Na₂HgO₂ [No. 139] by r2SCAN meta-GGA -> electron Fröhlich coupling constant 2.14, electron polaron stabilization energy 103 meV, m*_pol (electron) 1.2 m_0, hole Fröhlich parameter α_h 4.03, h⁺ polaron binding energy 193 meV, h⁺ polaron eff. mass 8.3 m_0
HfZr₃Cu₂ [No. 99] by r2SCAN meta-GGA -> formation energy from the elements -0.14 eV per atom
Mg₈Rh₂Ag [No. 12] by r2SCAN meta-GGA -> closest Mg–Rh contact distance 2.67 angstrom, closest Mg–Ag contact distance 2.82 angstrom
La₃CoBi [No. 62] by r2SCAN+rVV10 -> La 5d contribution to N(E_F) in states per eV per La atom 0.62, La 4f contribution to N(E_F) in states per eV per La atom 0.060, Co 3d contribution to N(E_F) in states per eV per Co atom 0.16, Bi 6s contribution to N(E_F) in states per eV per Bi atom 0.008, Bi 6p contribution to N(E_F) in states per eV per Bi atom 0.11
CaZrV₂O₈ [No. 119], Al_Zr center by r2SCAN with HSE06 band edges -> zero-phonon energy for electron capture at a centre of charge 0 2.94 eV, Franck–Condon shift for electron capture at charge 0 1.16 eV, mean phonon energy ħω for electron capture at q = 0 62 meV, classical barrier for nonradiative electron capture in the 0 charge state 0.68 eV, free-to-bound emission peak (radiative electron capture, initial q = 0) 1.78 eV, PL FWHM (300 K, electron capture, initial charge 0) 0.69 eV
C₁₆H₁₁NO₃ [No. 2] by r2SCAN+rVV10 shifted to the HSE06 gap -> index of refraction at 44° to the a-axis for a wavelength of 589 nm 1.43, index of refraction at 589 nm for light polarized 45° from the c-axis 1.97, refractive index for 589 nm light polarised at an angle of 22° to the b-axis 2.23
lithium niobate-type MgTiO₃, (0001)-plane biaxial strain: -2% by AM05 -> harmonic average of the effective mass of holes over crystal directions 1.810 m_0
HfGeS₃ [No. 62], evaluated at temperature T = 600 K by r2SCAN+rVV10 -> lattice heat conductivity 1.8 W/mK, isotopically pure κ_ph 1.8 W/mK, phonon thermal conductivity κ_ph in grains of size 100 nm 1.5 W/mK, phonon thermal diffusivity 1.0 mm²/s, C_V 1.76 MJ/(m³ K), anharmonic linewidth/frequency (heat-capacity-weighted, %) 5.6
K2TlRuBr6 [P-1] by r2SCAN+rVV10 -> electron effective mass at 18° from [1−11] 1.5 m_0, electron effective mass at 20° from [11−1] 2.1 m_0, electron effective mass at 17° from [1−1−1] 11 m_0
CaNp2Cl8 [C2/m] by r2SCAN+rVV10 -> E_hull 51 meV atom⁻¹, cohesive energy per atom 4.61 eV per atom, mass density 4.57 g/cm^3, formation energy with SOC -2.512 eV per atom
V₄Ni [No. 12] by HSE06 hybrid DFT -> lowest zone-centre optic mode frequency (negative when imaginary) 117.9 cm^-1
CsScTeSe [No. 160] by r2SCAN+rVV10 -> E_hull 20 meV atom⁻¹, cohesive energy per atom 4.21 eV per atom, mass density 5.00 g/cm^3, formation energy with SOC -1.652 eV per atom
WRu₆ [No. 12], constrained to the WMo₆ lattice by r2SCAN meta-GGA -> near-Fermi-level density of states (DOS, window half-width ≈ 0.2 eV) 1.090 states/eV per atom
V₆Si₅ [No. 72] by r2SCAN meta-GGA (remark: metallic, and in good metals electrons carry most of the heat) -> Pugh ratio (K/G) 1.37, longitudinal wave velocity 8.23 km s⁻¹, transverse sound velocity 5.01 km s⁻¹, average sound velocity 5.53 km s⁻¹, T_D 702 K, glass limit of κ_lat 1.8 W/mK
RbMnGaF₆ [No. 149] by r2SCAN+U shifted to the HSE06 gap -> refractive index in the long-wavelength limit 1.40, optical permittivity ε_opt 1.95, refractive index n (λ = 589 nm) 1.40, Δn(λ → ∞) 0.010, birefringence Δn at 589 nm 0.011, Abbe no. 89
RbTmP₄O₁₂ [No. 14], V_O center, 4e (0.16, 0.71, 0.1), under optimal growth conditions for forming this defect by r2SCAN with HSE06 band edges -> formation energy at the VBM for charge state +2 -2.58 eV, formation energy at the VBM for charge state +1 -0.86 eV, formation energy at the VBM for charge state 0 1.21 eV, formation energy at the VBM for charge state -1 7.56 eV, formation energy at the VBM for charge state -2 14.20 eV
Ta₃Mn₂ [No. 123] by r2SCAN meta-GGA -> product of resistivity and electron mean free path along the least favourable axis 27.9 ×10⁻¹⁶ Ω m²
Ca₅Mg₂Ga₂ [No. 64] by r2SCAN meta-GGA -> EFG tensor eigenvalue V_zz for Mg -0.51 ×10²¹ V/m², η_Q(Mg) 0.44, abs(C_Q) for Mg 2.46 MHz, Mg NQR frequency ν_NQR (highest line) 0.713 MHz, EFG tensor eigenvalue V_zz for Ga -7.71 ×10²¹ V/m², η_Q(Ga) 0.21
Y₄Bi₂AsS [No. 10] by r2SCAN+rVV10 -> EFG tensor eigenvalue V_zz for As -2.15 ×10²¹ V/m², η_Q(As) 0.81, abs(C_Q) for As 16.2 MHz, As NQR frequency ν_NQR (highest line) 8.93 MHz, EFG tensor eigenvalue V_zz for S -1.40 ×10²¹ V/m², η_Q(S) 0.78
Zr₃Sb [No. 221] by r2SCAN meta-GGA -> volume 22.1 Å³ per atom
NbSe₂(0001)/Fe₃C(110) interface by r2SCAN+rVV10 -> shortest distance across the interface 2.45 angstrom, contact potential V_c 1.27 eV
C₂₀H₁₈ [No. 2] by r2SCAN+rVV10 -> volume 8.8 Å³ per atom; vs experimental value: volume 9.54 Å³/atom (292 K, diffraction)
HfZrO₄ [No. 7], (Sc_Hf + F_O) complex, compositionally ordered alloy by HSE06 hybrid DFT -> trap level E_t − E_v (0/+) 0.48 eV, trap depth E_c − E_t (0/+) 5.10 eV, trap level E_t − E_v (-/0) 5.45 eV, trap depth E_c − E_t (-/0) 0.13 eV, trap level E_t − E_v (2-/-) 5.50 eV, trap depth E_c − E_t (2-/-) 0.08 eV
Hf₄NiGaN₂ [No. 187] by PET-OMat-S (machine-learned potential) -> incompressibility 163 GPa